Computed values

We ran r²SCAN on orthorhombic PtAg3Au4 [Immm] and found that its mean atomic volume is 17.3 Å³/atom.
When orthorhombic ThCo2GeC [Cmcm] is calculated with r²SCAN, the mean atomic volume is 14.6 Å³/atom.
We ran SevenNet-0 (machine-learned potential) on trigonal PbZn5Te6 [P3m1] and found that its mean atomic volume is 31.9 Å³/atom.
When cubic Ba2OsO6 [Fm-3m] is calculated with GGA-PBEsol, the mean atomic volume is 14.9 Å³/atom.
We ran r²SCAN on trigonal GaAl3AsBi3 [P3m1] and found that its mean atomic volume is 29.8 Å³/atom.
When orthorhombic Al2O3 [Pna2_1] is calculated with r²SCAN, the mean atomic volume is 9.0 Å³/atom. In the lab, it shows a volume of 8.97 Å³/atom (diffraction).
We ran GGA-PBEsol on monoclinic HfTi7Ta4Fe4 [C2/m] (remark: doubtful: it relaxed to a cell whose proportions differ from the given one's by over 8%) and found that its mean atomic volume is 15.1 Å³/atom.
When rhombohedral BSiPN4 [R3] (+3% biaxial strain in the (10-10) plane) is calculated with r2SCAN+D4, the mean atomic volume is 12.2 Å³/atom.
When CsEu2F7 [Fd-3m] is calculated with r2SCAN+rVV10, the mean atomic volume is 17.6 Å³/atom.
When cubic Fe3Si [Fm-3m] (-1.6% uniaxial strain along [001]) is calculated with GGA-PBEsol, the mean atomic volume is 10.5 Å³/atom. As measured, unstrained Fe3Si (Fm-3m) has a volume of 11.34 Å³/atom (diffraction).
We ran r2SCANh on orthorhombic Cs3Au2Br [Immm] (at 1 GPa) and found that its mean atomic volume is 45.0 Å³/atom.
We ran r2SCAN+rVV10 on monoclinic Li2CeI8 [C2/m] and found that its mean atomic volume is 44.7 Å³/atom.
When rhombohedral BaNiSn6 [R-3m] is calculated with r²SCAN, the mean atomic volume is 28.2 Å³/atom.
When KAg2AsSe4 [I222] is calculated with r2SCAN+rVV10, the mean atomic volume is 26.2 Å³/atom.
We ran r2SCAN+U on orthorhombic CaNpO4 [Cmmm] and found that its mean atomic volume is 14.6 Å³/atom.
When Cu5Te4 [P-3m1] is calculated with r²SCAN, the mean atomic volume is 22.3 Å³/atom.